{"compound": "triclinic Sr3Ca5Mn5Ti3O24", "space_group": "P1, triclinic", "method": "r²SCAN+U", "computed minimum vertical gap between the valence and conduction bands [eV]": 1.22}
{"compound": "trigonal K6OSe2", "space_group": "P-3m1, trigonal", "method": "HSE", "computed minimum vertical gap between the valence and conduction bands [eV]": 2.82, "computed energy gap including spin-orbit interaction [eV]": 2.79}
{"compound": "Rb4Ge(P2Se6)2", "space_group": "Pca21", "system": "on the r2SCAN+rVV10 structure", "method": "G0W0 from HSE06", "computed minimum vertical gap between the valence and conduction bands [eV]": 3.00}
{"compound": "monoclinic uranyl metaborate", "space_group": "C2/c, monoclinic", "method": "r²SCAN+rVV10", "computed minimum vertical gap between the valence and conduction bands [eV]": 2.77, "computed energy gap including spin-orbit interaction [eV]": 2.40}
{"compound": "Li2MgGeSe4", "space_group": "Pmn21", "method": "HSE", "computed minimum vertical gap between the valence and conduction bands [eV]": 2.83, "computed energy gap including spin-orbit interaction [eV]": 2.76}
{"compound": "RbK2UF6", "space_group": "R3", "method": "HSE", "computed minimum vertical gap between the valence and conduction bands [eV]": 1.59}
{"compound": "TiV2Se4", "space_group": "Fdd2", "method": "HSE", "computed minimum vertical gap between the valence and conduction bands [eV]": 1.41}
{"compound": "Na2MnPa2Se6", "space_group": "C2/m", "method": "r²SCAN+rVV10", "computed minimum vertical gap between the valence and conduction bands [eV]": 0.62, "computed energy gap including spin-orbit interaction [eV]": 0.45}
{"compound": "Sn4GeSe5", "space_group": "I4", "method": "r²SCAN+rVV10", "computed minimum vertical gap between the valence and conduction bands [eV]": 0.46, "computed energy gap including spin-orbit interaction [eV]": 0.27}
{"compound": "trigonal LiPbCrCl6", "space_group": "P-31c, trigonal", "method": "HSE", "computed minimum vertical gap between the valence and conduction bands [eV]": 3.16, "computed energy gap including spin-orbit interaction [eV]": 3.05}
{"compound": "Rb3AgPu2O9", "space_group": "P-3m1", "method": "r²SCAN+U", "computed minimum vertical gap between the valence and conduction bands [eV]": 1.28, "computed energy gap including spin-orbit interaction [eV]": 0.96}
{"compound": "orthorhombic RaCuScSe3", "space_group": "Cmcm, orthorhombic", "method": "r²SCAN+rVV10", "computed minimum vertical gap between the valence and conduction bands [eV]": 1.07, "computed energy gap including spin-orbit interaction [eV]": 0.82}
{"compound": "rhombohedral MgMnF6", "space_group": "R-3, rhombohedral", "method": "GW (G0W0 from r²SCAN)", "computed minimum vertical gap between the valence and conduction bands [eV]": 6.46, "computed energy gap including spin-orbit interaction [eV]": 6.46, "VBM splitting between the two spin channels [eV]": 1.17, "separation of the spin-resolved conduction band edges Ec↑ and Ec↓ [eV]": 0.25, "quasiparticle weight at the valence band maximum": 0.74, "quasiparticle residue at the bottom of the conduction band": 0.75}
{"compound": "orthorhombic BaIn2Se4", "space_group": "Fddd, orthorhombic", "method": "HSE", "computed minimum vertical gap between the valence and conduction bands [eV]": 2.67, "computed energy gap including spin-orbit interaction [eV]": 2.53, "experiment": "band gap = 2.62 eV (single crystal, 11 K, optical energy gap)"}
{"compound": "rhombohedral bismuth orthoborate", "space_group": "R-3c, rhombohedral", "method": "HSE", "computed minimum vertical gap between the valence and conduction bands [eV]": 4.47, "computed energy gap including spin-orbit interaction [eV]": 2.98, "computed lowest direct energy gap with spin–orbit effects [eV]": 2.98}
{"compound": "cubic Cu3Fe4CmO12", "space_group": "Im-3, cubic", "method": "HSE", "computed minimum vertical gap between the valence and conduction bands [eV]": 2.08, "computed energy gap including spin-orbit interaction [eV]": 1.82}
{"compound": "monoclinic C6H3Cl2OTl", "space_group": "C2, monoclinic", "method": "r²SCAN+rVV10", "computed minimum vertical gap between the valence and conduction bands [eV]": 3.20, "computed energy gap including spin-orbit interaction [eV]": 3.05}
{"compound": "Pb2V2O5(SeO3)2", "space_group": "P-1", "method": "HSE", "computed minimum vertical gap between the valence and conduction bands [eV]": 3.86}
{"compound": "Bi3ScO7", "space_group": "C2221", "method": "HSE", "computed minimum vertical gap between the valence and conduction bands [eV]": 0.32, "computed energy gap including spin-orbit interaction [eV]": 0.12, "computed lowest direct energy gap with spin–orbit effects [eV]": 0.32}
{"compound": "ZrSe3", "space_group": "P21/m", "system": "on the r2SCAN+rVV10 structure", "method": "PBEsol-1/2", "computed minimum vertical gap between the valence and conduction bands [eV]": 0.80}
{"compound": "HgCdTe2", "space_group": "P42/m", "method": "HSE", "computed minimum vertical gap between the valence and conduction bands [eV]": 1.98}
{"compound": "CuMgInTe3", "space_group": "Cm", "method": "r²SCAN+rVV10", "computed minimum vertical gap between the valence and conduction bands [eV]": 0.86, "computed energy gap including spin-orbit interaction [eV]": 0.74}
{"compound": "triclinic As2Te3O11", "space_group": "P-1, triclinic", "method": "HSE", "computed minimum vertical gap between the valence and conduction bands [eV]": 4.67, "computed energy gap including spin-orbit interaction [eV]": 4.59, "computed lowest direct energy gap with spin–orbit effects [eV]": 4.62}
{"compound": "rhombohedral Cd2ScSbO6", "space_group": "R3, rhombohedral", "method": "HSE", "computed minimum vertical gap between the valence and conduction bands [eV]": 3.64, "computed energy gap including spin-orbit interaction [eV]": 3.63, "computed lowest direct energy gap with spin–orbit effects [eV]": 3.63}